First-principles data

We ran r2SCAN+rVV10 on As1 K2 P2 in Fmmm and found that its density is 2.47 g/cm³, its energy above competing phases is 15 meV/atom and its cohesive energy is 2.94 eV/atom.
When a freestanding sheet of P-gold(I) bromide (2-layer slab) is calculated with PET-OMAD-S+D3(BJ) (machine-learned potential), the cleavage energy is 0.50 J/m².
We ran HSE06 on Cs2CuSb in Cmcm and found that its theoretical least direct gap is 1.78 eV, its density is 4.54 g/cm³ and its energy above competing phases is -31 meV/atom.
We ran PBE on cubic perovskite KOsO₃ and found that its largest atomic moment is 0.12 μB, its magnetisation is 0.05 T, its size of the spin polarisation at Fermi level is 12 % and its lead of parallel spins over the best other order is 2 meV per magnetic atom.
We ran r2SCAN on Co5(PO4)3 in C2 and found that its density is 3.50 g/cm³, its cohesive energy is 5.09 eV/atom and its states at Fermi level is 0.17 per eV per atom.
When Co1 Os1 Sb4 in C2/m is calculated with r2SCAN, the density is 9.76 g/cm³, the energy above competing phases is 49 meV/atom, the cohesive energy is 3.90 eV/atom and the states at Fermi level is 0.076 per eV per atom.
When Al2 Cl7 Cu1 in P4̄2₁m is calculated with r2SCAN+rVV10, the formation energy is -1.55 eV per atom.
When Bi2 Po2 Te1 in P3̄m1 is calculated with r2SCAN+D4, the volume is 37.1 Å³ per atom.
When Al2 Rh1 Ti1 in P3m1 is calculated with r2SCAN (remark: doubtful), the resistivity from phonons at 300 K (in the basal plane) is 93.61 μΩ cm, the resistivity from phonons at 300 K (along c) is 209.2 μΩ cm, the electron-phonon coupling constant λ is 1.410 and the electrons' mean free path at 300 K is 1.123 nm.
We ran r2SCAN on Cd1 Cu2 Te5 Y2 in R3m and found that its volume is 29.6 Å³ per atom.
When NdCr2B6 in Immm is calculated with PBE (remark: 4f moments left out), the magnetic moment is 0.00 μB per atom.
When In1 N4 Sc1 Y2 in R3̄m is calculated with PET-OMAD-S (machine-learned potential), the lowest optical phonon at the zone centre (negative if imaginary) is 94.71 cm⁻¹.
We ran linear response in r2SCAN on Ca1 Rh2 in Fd3̄m and found that its electron-phonon coupling λ is 1.76. Measurements on it find an electron–phonon coupling constant of 0.63 (polycrystal, by McMillan's formula, McMillan equation).
We ran r2SCAN+D4 on C2 Hg1 N2 in I4̄2d and found that its theoretical least direct gap is 5.06 eV.
We ran HSE06 on Be2 Mg1 Se3 in Cc and found that its theoretical least direct gap is 4.40 eV.
We ran LDA on Br6 Ni1 Sn1 in R3 and found that its largest spin moment on one atom is 1.335 μB.
When Cu2 O4 P1 in I4̄2m (metal: Li) is calculated with vdW-DF3-opt2, the reduction limit against Li is 3.46 V and the capacity for Li of the first step of reduction is 121 mAh/g.
When F3 Pb1 Tl1 in R3c is calculated with r2SCAN+rVV10, the density is 8.14 g/cm³, the energy above competing phases is 39 meV/atom and the cohesive energy is 3.89 eV/atom.
When L10 titanium aluminide (+2% uniaxial deformation along [110]) is calculated with PET-OMat-S (machine-learned potential), the volume is 16.3 Å³ per atom.
We ran r2SCAN, at 300 K with vibrations on Bi1 Br1 Li2 Se2 in P3̄m1 and found that its volume at 300 K with vibrations by r2SCAN is 24.37 Å³ per atom.
We ran derived from G0W0 with the Bethe-Salpeter equation (from r2SCAN) on lithium aluminum disulfide in Pmc2₁ and found that its theoretical mismatch between the optical gap and 5.2 eV is 0.09 eV.
We ran PET-OMAD-S (machine-learned potential) on rock-salt HfN in Fm-3m (at 6 GPa) (remark: without LO-TO splitting) and found that its highest zone-center phonon is 529 cm⁻¹.
When Co1 Cr4 O10 in P4₂/mnm is calculated with r2SCAN+U, the bulk modulus is 245 GPa.
When Ca5As6P2 in C2/m is calculated with r2SCAN, the density is 3.72 g/cm³, the energy above competing phases is -11 meV/atom and the cohesive energy is 3.68 eV/atom.
We ran r2SCAN on B1 O3 Rh1 in R3̄c and found that its Debye mean of the sound speeds is 4.87 km/s, its highest sound speed in any direction is 9.29 km/s, its lowest sound speed in any direction is 3.65 km/s, its acoustic impedance of a polycrystal is 48.1 MRayl and its least lattice thermal conductivity at 300 K by Cahill's model is 1.57 W/(m K).
When zirconium dioxide in P4₂/nmc (pressurized to 2.5 GPa) is calculated with LDA, the theoretical band gap is 3.86 eV. As measured, ZrO2 (tetragonal, P42/nmc) at ambient pressure has a band gap of 5.8 eV.
When In4 Li2 S5 in P3̄m1 is calculated with r2SCAN+rVV10, the formation energy is -0.87 eV per atom.
We ran r2SCAN+rVV10 on Au1 Ca1 Sb1 in P6₃mc and found that its density is 8.15 g/cm³, its energy above competing phases is -112 meV/atom, its cohesive energy is 3.85 eV/atom and its states at Fermi level is 0.02 per eV per atom.
When Ir1 Mo1 Pt1 W1 in Pmm2 is calculated with PET-OMat-S (machine-learned potential), the lowest optical phonon at the zone centre (negative if imaginary) is 98.36 cm⁻¹.
We ran r2SCAN on CsZnBrCl3 in P1 and found that its volume is 35.8 Å³ per atom.
We ran r2SCAN on Mn1 Rh2 V1 in Fm3̄m and found that its density is 9.34 g/cm³, its energy above competing phases is 6 meV/atom, its cohesive energy is 5.12 eV/atom and its states at Fermi level is 0.71 per eV per atom.
When Ba3 S4 Sn1 in R3m is calculated with r2SCAN+rVV10, the magnetic moment is 0.00 μB per atom.